Bi1 Mn2 Rh3 (P4/nmm, no. 129) by r2SCAN meta-GGA -> largest atomic moment 4.07 μB, magnetisation 1.25 T, size of the spin polarisation at Fermi level 74 %, lead of parallel spins over the best other order 46 meV per magnetic atom
Au1 Ba2 Cu1 (Pmc21, no. 26), Pd on the Au site (Pd_Au), 1 in every 8 substituted by HSE06 hybrid DFT -> density of states within about 0.4 eV of the Fermi level 0.549 states/eV per atom
HfCu2Zn5 (Immm) by r2SCAN meta-GGA -> nearest neighbours (Cu–Zn) 2.45 Å, nearest neighbours (Hf–Cu) 2.83 Å
Pd4B (C2/c) by r2SCAN meta-GGA -> interband ε2 (0.5 eV) 81, interband ε2 (0.75 eV) 26, interband ε2 (1 eV) 28, interband ε2 (1.25 eV) 29, interband ε2 (1.5 eV) 23, interband ε2 (2 eV) 16
scrutinyite-type SnO2, at T = 600 K by r2SCAN meta-GGA -> cubic forces at classical thermal displacements percent of harmonic 18, four phonon percent of heat carrying phonons scattering 5, tunnelling percent of conductivity 3
Li2 Si1 Sr1 Te4 (I-42m, no. 121), +2.4% biaxial strain in (001), no Poisson relaxation by r2SCAN meta-GGA -> lowest optical phonon at the zone centre (negative if imaginary) 52.65 cm⁻¹
Al3 As1 In1 P2 Sb1 (P1, no. 1) by r2SCAN meta-GGA -> volume 24.3 Å³ per atom
Ga1 In1 S2 (I4/mcm, no. 140) by PET-OMat-S (machine-learned potential) -> formation energy -0.58 eV per atom
layered Li2MnO3 by r2SCAN+U -> largest spin moment within a sphere 2.61 μB; vs experiment: ordered moment = 2.29 μB (monoclinic layered honeycomb, single crystal, for Mn, 10 K, single-crystal neutron diffraction)
Ge1 La2 P3 Pd4 (P4mm, no. 99) by r2SCAN meta-GGA -> formation energy -1.05 eV per atom
LaInS2 (Pmma) by MACE-MPA-0 (machine-learned potential) -> lowest optical phonon at the zone centre (negative if imaginary) -94.69 cm⁻¹
Cd3 S2 Se2 Te2 Zn3 (Cm, no. 8) by BEEF-vdW -> formation energy -0.59 eV per atom
BiIn2Se4 (Imma) by r2SCAN+rVV10 -> field gradient Vzz (Bi) -16.4 ×10²¹ V/m², field gradient's asymmetry (Bi) 0.08, quadrupole coupling size (Bi) 167 MHz, highest NQR line (Bi) 27.9 MHz
Au1 Cd2 Li3 O6 (C2/m, no. 12) by HSE06 hybrid DFT -> computed band gap 3.00 eV
As4 Be2 Si1 Sn1 (I-4, no. 82) by r2SCAN+rVV10 -> magnetic moment 0.00 μB per atom
Te2Se (R3m) by r2SCAN meta-GGA -> refractive indices for light polarised (across c) 5.204, refractive indices for light polarised (along c) 3.616
GaSb2O4Br (P4/mmm) by r2SCAN meta-GGA -> electron effective mass 0.26 electron masses
Ca3MgHf3ZrO12 (R3), (01-18) surface by r2SCAN meta-GGA -> surface energy 1.11 J/m²
V3Ge(100) (Pm-3n) covered by Ti4O5(001) (I4/m) by r2SCAN+rVV10 -> work of separation 3.08 J/m², shortest distance across 1.97 Å, contact potential -1.60 eV
Al2 Co3 Tl1 (P4/mmm, no. 123), with the lattice vectors of Co3GeAl2 by HSE12 -> density of states within about 0.2 eV of the Fermi level 0.159 states/eV per atom
Hf1 O2 (Pca21, no. 29), Na on the Hf site (Na_Hf) by DD-RSH-CAM (remark: further charges may be stable) -> transition level above valence band (+1/0) 1.56 eV, transition level below conduction band (+1/0) 5.63 eV, transition level above valence band (0/-1) 1.82 eV, transition level below conduction band (0/-1) 5.36 eV, transition level above valence band (-1/-3) 2.22 eV, transition level below conduction band (-1/-3) 4.97 eV
Mg4 Pd15 Sb1 (P4/mmm, no. 123) by r2SCAN meta-GGA -> formation energy -0.45 eV per atom
Au2 Hg1 S2 Se2 Si1 (Fmm2, no. 42) by WC -> lowest optical phonon at the zone centre (negative if imaginary) -29.77 cm⁻¹
Ge1 Hf1 Pt5 (P4/mmm, no. 123) by r2SCAN meta-GGA (remark: metallic, and in good metals electrons carry most of the heat) -> bulk over shear modulus 2.63, longitudinal sound speed 4.35 km/s, transverse sound speed 2.18 km/s, mean sound speed 2.45 km/s, Debye temperature 288 K, minimum lattice thermal conductivity 0.76 W/(m K)
Ga1 Ge1 Rh2 Y1 (I4mm, no. 107) by r2SCAN meta-GGA -> interband ε2 (3 eV) 8.6, interband ε2 (5 eV) 8.2
As3 B4 Ga2 Sb3 (P3m1, no. 156) by DFT (PBEsol) -> formation energy 0.16 eV per atom
Si32La4.4O49.6N14 glass by r2SCAN meta-GGA (remark: a learned potential made the glass) -> formation energy -2.520 eV/atom
C15H13NO3 (P-1, no. 2) by r2SCAN+rVV10 shifted to the HSE06 gap -> computed onset above band gap 0.06 eV, onset of direct absorption at 10 per μm 3.08 eV, direct absorption at 589 nm 0.00 per μm, efficiency of an ideal solar cell 0.5 μm thick by direct absorption 9.1 %
O12 Te1 Y6 (R-3, no. 148), electrons as charge carriers by r2SCAN + SOC -> highest power factor over relaxation time (300 K) 3.6 ×10¹⁰ W/(m K² s), highest power factor over relaxation time (600 K) 9.3 ×10¹⁰ W/(m K² s), highest power factor over relaxation time (900 K) 14 ×10¹⁰ W/(m K² s)
CsV2P5O16 (Pc) by r2SCAN+U -> energy above hull 0.0 meV/atom, density 3.14 g/cm³
Hg1 In2 Se1 Te3 (P1, no. 1) by optPBE-vdW -> electron effective mass 0.06 electron masses
Co1 Cu1 In2 Ni2 (P3m1, no. 156) by MACE-MPA-0 (machine-learned potential) -> formation energy 0.03 eV per atom